formula	symmetry	case	theory	remark	result	observed
HfGa7	No. 225	-	r2SCAN meta-GGA	-	V/N 17.4 Å3/atom	-
Y6NbO12	R-3	-	r2SCAN meta-GGA	without LO-TO splitting	highest phonon wavenumber at q = 0 (without LO–TO splitting) 734 cm-1	-
FeZn2	I4/mmm	(110) surface, 3.6 Å film	DFT (PBEsol)	doubtful	spin polarization near the Fermi level -1.41 %	-
TaPt	No. 129	-3% equibiaxial strain in (100)	r2SCAN meta-GGA	-	frequency of the lowest Γ-point optical mode (negative values denote imaginary frequencies) 112.1 cm-1	-
BaAgAu2In	No. 119	-	r2SCAN meta-GGA	-	elastic shear modulus 16.5 GPa; Young's modulus 45.6 GPa; Poisson's coefficient ν 0.38; ρ 9.94 g/cc; inverse volume compressibility 62.5 GPa; universal anisotropy index A^U 0.41	-
BaSrZnP2	No. 36	-	r2SCAN+rVV10	-	B0 49 GPa	-
ordered WSe1.5Te0.5	No. 10	-	r2SCAN+D3(BJ)-ATM	-	average electron effective mass 0.51 m0	-
Rb2BaNpO5	Immm	-	r2SCAN+U	-	abs(m_spin) on Np (SOC) 0.97 μ_B	-
RuPt2Zn	No. 119	-	WC	-	calculated energy band gap 0.00 eV	-
CaC2	No. 12	-	r2SCAN meta-GGA	-	energy separation between the two highest valence bands 1.26 eV	-
ordered MgSn0.75Ge0.25Sb2	No. 1	-	HSE06 hybrid DFT	-	formation energy from the elements -0.18 eV atom⁻¹	-
alpha-AlH3	-	pressure: 20 GPa	MACE-MPA-0 (machine-learned potential)	-	V/N 6.5 Å3/atom	AlH3 (Pnnm) at ambient pressure: volume 9.52 Å³/atom (293 K, diffraction)
BaCoRhAs2	No. 119	-	r2SCAN meta-GGA	-	average Ba Bader charge 1.32 e; average Co Bader charge 0.25 e; average Rh Bader charge -0.38 e; average As Bader charge -0.60 e	-
NdTa3O9	No. 11	-	r2SCAN meta-GGA	-	elastic shear modulus 93 GPa; Young's modulus 231 GPa	-
CaAu2SnGe	P4/nmm	119Sn Mössbauer spectrum	r2SCAN meta-GGA	-	Sn Mössbauer isomer shift with respect to CaSnO3 or SnO2 2.19 mm/s; quadrupole splitting ΔEQ of Sn 0.65 mm/s; electric field gradient (EFG) Vzz at tin nuclei -7.86 ×10²¹ V/m²; Sn-site field-gradient asymmetry parameter 0.00	-
Nb2PdS5	No. 12	-	r2SCAN meta-GGA	-	elastic stiffness constant C46 -1.0 GPa	-
KNiBr3	Pnma	-	r2SCAN+U+rVV10	-	average electron effective mass 7.60 m0	-
Ca2NiSi3	No. 69	-	r2SCAN meta-GGA	-	intraband plasma frequency Ωp 3.4 eV; Fermi velocity vF (rms) 0.48 ×10⁶ m/s; Allen–Dynes logarithmically averaged phonon energy 25 meV; ħω̄_2 30 meV; EPC constant λ × second moment of the phonon energy ⟨ω²⟩ 260 meV²; phonon energy ħω where cumulative λ(ω) reaches λ/2 26 meV	-
TlNiNpS3	No. 11	-	r2SCAN meta-GGA	-	N(EF) 0.20 per eV per atom	-
Hf2RhGa2	C2/m	-	r2SCAN meta-GGA	-	partial DOS of Hf 5d states at EF per eV and Hf atom 0.71; partial DOS of Rh 4d states at EF per eV and Rh atom 0.34; partial DOS of Ga 4s states at EF per eV and Ga atom 0.019; partial DOS of Ga 4p states at EF per eV and Ga atom 0.22	-
Na2PtSe2	No. 36	-	r2SCAN meta-GGA	-	formation energy relative to the convex hull 0.0 meV/atom; cohesive energy (E_coh) 3.55 eV atom⁻¹; ρ 5.88 g/cc; E_form (SOC) -0.952 eV atom⁻¹	-
Mg2CdSeS2	No. 36	p-type carriers	r2SCAN + SOC	-	S at carrier concentration 1e+18 cm⁻³ and T = 300 K 620 μV/K; S at carrier concentration 1e+19 cm⁻³ and T = 300 K 422 μV/K; S at carrier concentration 1e+20 cm⁻³ and T = 300 K 231 μV/K; S at carrier concentration 1e+21 cm⁻³ and T = 300 K 83 μV/K	-
MgInBi2	P4/mmm	-	r2SCAN+rVV10	-	interband part of Im ε(ω) at a photon energy of 3 eV 15; interband part of Im ε(ω) at a photon energy of 5 eV 3.8	-
SrY2O4	No. 62	evaluated at temperature T = 300 K	r2SCAN meta-GGA	-	lattice thermal conductivity 4.4 W/m-K; lattice thermal conductivity without isotope scattering 4.4 W/m-K; κL at 100 nm grain size 3.4 W/m-K; lattice thermal diffusivity αL 1.9 mm²/s; CV/V 2.37 MJ/(m³ K); anharmonic phonon linewidth as a percentage of phonon frequency (weighted by heat capacity) 2.4	thermal conductivity 7.6 W/(m K) (polycrystal, 300 K, 98.8% dense, laser flash)
Sr4Ru6O18Cl	No. 197	-	r2SCAN meta-GGA	-	electric field gradient (EFG) Vzz at strontium nuclei 4.79 ×10²¹ V/m²; Sr-site field-gradient asymmetry parameter 0.17; Sr quadrupolar coupling magnitude 35.4 MHz; Sr NQR frequency ν_NQR (highest line) 5.88 MHz; electric field gradient (EFG) Vzz at ruthenium nuclei -4.01 ×10²¹ V/m²; Ru-site field-gradient asymmetry parameter 0.70	-
Tl3PaPu3S8	R-3m	-	r2SCAN+rVV10	-	largest sphere-integrated spin magnetic moment 4.76 μ_B	-
PtSn4	No. 68	-	r2SCAN meta-GGA	-	volume-normalised absorption cross-section of a small spherical particle in water over 400–700 nm 9.0 μm²/μm³; volume-normalised absorption cross-section of a small spherical particle in water over 700–1350 nm 3.0 μm²/μm³	-
C14H32N2O8P2	No. 2	-	r2SCAN+rVV10	-	elastic stiffness constant C45 -0.1 GPa; elastic stiffness constant C46 0.8 GPa; elastic stiffness constant C56 2.0 GPa	-
La6PdIn2	No. 189	-	r2SCAN meta-GGA	-	nearest-neighbour La–Pd distance 3.00 angstrom; nearest-neighbour La–In distance 3.43 angstrom	-
ordered In0.5Al0.5BN2	No. 6	-	MS-PBEl	-	average electron effective mass 0.36 m0	-
Na3AgNp2Te6	No. 12	-	r2SCAN+rVV10	-	electric field gradient (EFG) Vzz at silver nuclei 0.95 ×10²¹ V/m²; Ag-site field-gradient asymmetry parameter 0.19	-
Cu2ZnSnS4	No. 112	-	r2SCAN meta-GGA	-	electric field gradient (EFG) Vzz at zinc nuclei -0.16 ×10²¹ V/m²; Zn-site field-gradient asymmetry parameter 0.00; Zn quadrupolar coupling magnitude 0.472 MHz; Zn NQR frequency ν_NQR (highest line) 0.142 MHz; electric field gradient (EFG) Vzz at tin nuclei 1.56 ×10²¹ V/m²; Sn-site field-gradient asymmetry parameter 0.14	-